1. defect chalcopyrite ZnIn2Te4: r²SCAN, harmonic vibrational entropy at 298 K by r2SCAN 314.3 J/(mol K), highest phonon at Γ without the LO shift by r2SCAN 177 cm⁻¹, most imaginary phonon (negative, or 0 if there is none) by r2SCAN 0 cm⁻¹, lowest optical phonon at Γ (negative if imaginary) by r2SCAN 52 cm⁻¹, mean phonon frequency by r2SCAN 110 cm⁻¹, zero-point energy by r2SCAN 20.4 meV per atom; vs expt.: highest zone-centre phonon 171 cm⁻¹ (far-infrared reflectivity)
2. KCu2SeS (I4mm): r²SCAN energy above hull 0.0 meV/atom, cohesive energy 3.50 eV/atom, states at Fermi level 0.50 per eV per atom, unenhanced Sommerfeld coefficient 5.90 mJ/(mol K²), density 4.55 g/cm³
3. SmNbB4 (P6/mmm): r²SCAN, harmonic ratio of the lowest phonon gap's upper edge to its lower (1 if there is no gap) by r2SCAN 1.56, zero-point energy by r2SCAN 85.2 meV per atom, vibrational entropy at 298 K by r2SCAN 84.0 J/(mol K)
4. Zr4InC2 (Cmcm): first-order quasi-harmonic phonons in HSE06 (with r²SCAN's k-mesh correction) mean linear thermal expansion at 300 K by HSE06 6.7 10⁻⁶/K, mean linear thermal expansion from 300 to 1000 K by HSE06 7.48 10⁻⁶/K, mean Grüneisen parameter at 300 K by HSE06 1.48, thermal pressure coefficient at 300 K by HSE06 3.08 MPa/K, Reuss bulk modulus at 300 K by HSE06 150.1 GPa, heat capacity at constant pressure at 300 K by HSE06 152.6 J/(mol K)
5. Cr3O5 (C2/c): r²SCAN+U, harmonic, at constant volume harmonic heat capacity at 298 K by r2SCAN+U 141.6 J/(mol K)
6. Co3AgAu3 (I4mm): PBEsol+DMFT electronic heat capacity coefficient γ 127.19 mJ/(mol K²)
7. SrRh3Cu2 (P6/mmm): r²SCAN energy above hull 31 meV/atom, cohesive energy 4.43 eV/atom, states at Fermi level 0.58 per eV per atom, unenhanced Sommerfeld coefficient 8.22 mJ/(mol K²), density 8.70 g/cm³
8. U4CoGa12 (Im-3m): r²SCAN vibrational entropy (50 K) 65 J/(mol K), vibrational entropy (100 K) 223 J/(mol K), vibrational entropy (200 K) 468 J/(mol K), vibrational entropy (298 K) 627 J/(mol K), vibrational entropy (600 K) 916 J/(mol K), vibrational entropy (1000 K) 1132 J/(mol K)
9. Zr2NbIn (P4/mmm): PBEsol+DMFT electronic heat capacity coefficient γ 9.800 mJ/(mol K²)
10. VCuN (P4/nmm), under an applied pressure of 12 GPa: PBEsol+DMFT electronic heat capacity coefficient γ 4.743 mJ/(mol K²)
11. PtAu2Zn (P4mm): r²SCAN energy above hull 80 meV/atom, cohesive energy 3.74 eV/atom, states at Fermi level 0.28 per eV per atom, unenhanced Sommerfeld coefficient 2.64 mJ/(mol K²), density 17.08 g/cm³, formation energy with spin-orbit coupling -0.224 eV/atom
12. Ca6Co(CN2)2N3 (P21212): r²SCAN isochoric heat capacity (50 K) 43 J/(mol K), isochoric heat capacity (100 K) 142 J/(mol K), isochoric heat capacity (200 K) 254 J/(mol K), isochoric heat capacity (298 K) 304 J/(mol K), isochoric heat capacity (600 K) 358 J/(mol K), isochoric heat capacity (1000 K) 379 J/(mol K)
13. MnCo2Al2Ga2 (P-4m2): PBEsol+DMFT electronic heat capacity coefficient γ 38.885 mJ/(mol K²)
14. Cs3ScSe3 (C2/m): r²SCAN, harmonic, at constant volume harmonic heat capacity at 298 K by r2SCAN 169.4 J/(mol K)
15. Sr5C4S (Cm): r²SCAN energy above hull 84 meV/atom, cohesive energy 4.76 eV/atom, states at Fermi level 0.40 per eV per atom, unenhanced Sommerfeld coefficient 9.5 mJ/(mol K²), density 3.09 g/cm³
16. ScMnSi2 (Pbam): r²SCAN energy above hull 7 meV/atom, cohesive energy 4.74 eV/atom, states at Fermi level 0.29 per eV per atom, unenhanced Sommerfeld coefficient 2.72 mJ/(mol K²), density 4.36 g/cm³
17. ScGaAl2N4 (Cm): r²SCAN lowest optical phonon at the zone centre (negative if imaginary) 178.1 cm⁻¹, mean linear thermal expansion coefficient at 300 K 3.137 10⁻⁶/K, mean Grüneisen parameter at 300 K 0.733, heat capacity at constant pressure at 300 K 133.84 J/(mol K), entropy at 298.15 K 107.20 J/(mol K)
18. LiBaGe2 (Pnma): r²SCAN energy above hull 0.0 meV/atom, cohesive energy 3.46 eV/atom, states at Fermi level 0.22 per eV per atom, unenhanced Sommerfeld coefficient 2.08 mJ/(mol K²), density 4.68 g/cm³
19. SrAu9Al2 (I41/amd): r²SCAN energy above hull 21 meV/atom, cohesive energy 3.70 eV/atom, states at Fermi level 0.33 per eV per atom, unenhanced Sommerfeld coefficient 9.4 mJ/(mol K²), density 14 g/cm³, formation energy with spin-orbit coupling -0.394 eV/atom
20. TaB (Cmcm): r²SCAN volume at 300 K 11.31 Å³/atom, density at 300 K 14.07 g/cm³, static bulk modulus 299 GPa, bulk modulus at 0 K 294 GPa, bulk modulus at 300 K 292 GPa, heat capacity at constant pressure at 300 K 37.8 J/(mol K); vs expt.: volume 11.21 Å³/atom (diffraction), density 14.29 g/cm³ (orthorhombic, X-ray density), bulk modulus 302 GPa (compression measurement), heat capacity 47.34 J/(mol K) (CrB type)
21. AuPd2 (Immm): PET-OMAD-S (machine-learned potential) lowest optical phonon at the zone centre (negative if imaginary) 108.3 cm⁻¹, mean linear thermal expansion coefficient at 300 K 10.71 10⁻⁶/K, mean Grüneisen parameter at 300 K 2.202, heat capacity at constant pressure at 300 K 73.65 J/(mol K), entropy at 298.15 K 114.66 J/(mol K)
22. Y5AsS4 (Immm): r²SCAN energy above hull 3 meV/atom, cohesive energy 5.72 eV/atom, states at Fermi level 0.41 per eV per atom, unenhanced Sommerfeld coefficient 9.8 mJ/(mol K²), density 4.93 g/cm³
23. PtHfMoS6 (P3m1): PBEsol+DMFT electronic heat capacity coefficient γ 6.057 mJ/(mol K²)
24. LiCu2Ni (P4/mmm): PBEsol+DMFT electronic heat capacity coefficient γ 5.004 mJ/(mol K²)